Calculated properties

Crystal  Symmetry  System  Method  Calculated band gap [eV]  experiment
tetragonal LiInCl2  I4/mcm  -  r2SCAN+rVV10  0.53  -
scheelite-type ThGeO4  -  under biaxial strain of -1.5% in the (001) plane  HSE03  5.94  -
hexagonal Cs3W2Br9  P63/mmc  -  DFT-HSE06  1.81  -
tetragonal ThCl4  I422  -  DFT-HSE06  4.10  -
monoclinic Nb2TeO7  P21/c  -  DFT-HSE06  3.00  -
tetragonal MnBe3  P4/mmm  -  DFT-r2SCAN  0.00  -
BN  F-43m  -  GW (G0W0 from PBEsol)  6.03  band gap 6.22 eV (zincblende)
trigonal KGeSiH  P3m1  start: HSE06  GW (G0W0 from HSE06)  2.12  -
rhombohedral RbLuS2  R-3m  -  optB88-vdW  2.16  RbLuS2 (R-3m): band gap 4.0 eV (doped, band edge in photoluminescence excitation)
rhombohedral ordered In0.25Ga0.75Se  R3m  -  DFT-HSE06  1.56  -
orthorhombic NbTi3N4  Cmmm  -  DFT-PBE  0.00  -
SiGe3O8  C2  -2% uniaxial strain along [010]  DFT-HSE06  5.80  -
triclinic Mg5TeSe3S  P1  -  an optimally tuned hybrid with spin-orbit coupling  4.42  -
NaMoF4  I41md  -  DFT-HSE06  4.29  -
tetragonal CsZn4P3  P4/mmm  -  DFT-HSE06  0.89  -
tetragonal YMnPt  P4/nmm  -  DFT-r2SCAN  0.00  -
hexagonal NaBaNiH3  P63/mmc  -  DFT-HSE06  2.03  -
magnesite (MgCO3)  -  +1.6% biaxial (10-10) strain at constant perpendicular cell length  TPSS  5.24  -
orthorhombic VGeSi  Fdd2  +0.75% [100] uniaxial strain  DFT-r2SCAN  0.00  -
rock-salt PbSe  Fm-3m  -  DFT-PBE  0.44  band gap 0.18 eV (rocksalt, 82 K, optical absorption)
Y3GaO6  Cmc21  -  DD-r2SCANH with spin-orbit coupling  6.62  band gap 5.49 eV (powder, UV-visible absorption)
orthorhombic Cd2MgS3  Imm2  -  HSE06@PBE  2.73  -
Nb2AlC MAX phase  P63/mmc  -  DFT (LDA)  0.00  band gap 0 eV (a metal, no gap)
monoclinic HgGa2SeS3  P2  -  DFT-HSE06  2.27  -
tetragonal SrSnF4  P4/nmm  -  DFT-HSE06  4.29  -
triclinic NaBaFe2O6  P1  -  DFT-r2SCAN  0.00  -
rhombohedral V2AlB6  R-3m  spin polarization neglected  DFT-r2SCAN  0.00  -
ScNiBN  P4/nmm  -  DFT-PBE  0.00  -
trigonal AuBiS2  P3m1  -  HSE06+D3(BJ)  0.00  -
trigonal ZrSiC2  P3m1  -  DFT-PBE  0.86  -
HgIn2S4 thiospinel  -  -  r2SCAN+rVV10  0.98  band gap 2.0 eV (spinel)
orthorhombic MgZnSeTe  Pmm2  +1.5% biaxial (001) strain at constant perpendicular cell length  DFT-HSE06  2.17  -